Values from experiment

Cs2WCl6 (K2PtCl6 type, Fm-3m, 36 atoms per cell, X-ray powder diffraction) was studied experimentally, and its volume of the unit cell equals 1083 Å³.
As measured, MgO (rocksalt, Fm-3m, 8 atoms per cell, bulk crystal) is found to have a volume of the unit cell of 74.94 Å³.
As measured, CePdAl3 (tetragonal BaNiSn3-type, I4mm, Z = 2, diffraction) is found to have a volume of the unit cell of 199.5 Å³.
As measured, LaAlO3 (R-3c, hexagonal axes, Z = 6, diffraction) is found to have a volume of the unit cell of 331.4 Å³.
CeNi2Al3 (CaCu5 type superstructure, P6/mmm, 6 atoms per cell) was studied experimentally, and its volume of the unit cell equals 97.54 Å³.
Cs2NaTbCl6 (elpasolite (cubic K2NaAlF6 type), Fm-3m, 40 atoms per cell, powder X-ray diffraction) was studied experimentally, and its volume of the unit cell equals 1248 Å³.
KAlSi2O6 (leucite, tetragonal, I41/a, 160 atoms per cell) was studied experimentally, and its volume of the unit cell equals 2305 Å³.
YBa2Cu3O6 (tetragonal, P4/mmm, Z = 1, fresh sample, oxygen content estimated from cell, X-ray diffraction) was studied experimentally, and its volume of the unit cell equals 176.1 Å³.
As measured, FeTe (NiAs type, P63/mmc, 4 atoms per cell) is found to have a volume of the unit cell of 70.66 Å³.
As measured, PuClO (P4/nmm, Z = 2, diffraction) is found to have a volume of the unit cell of 109.3 Å³.
LuC2 (I4/mmm, Z = 2, diffraction) was studied experimentally, and its volume of the unit cell equals 75.71 Å³.
As measured, Eu2PI (R-3m, hexagonal axes, Z = 3) is found to have a volume of the unit cell of 395.7 Å³.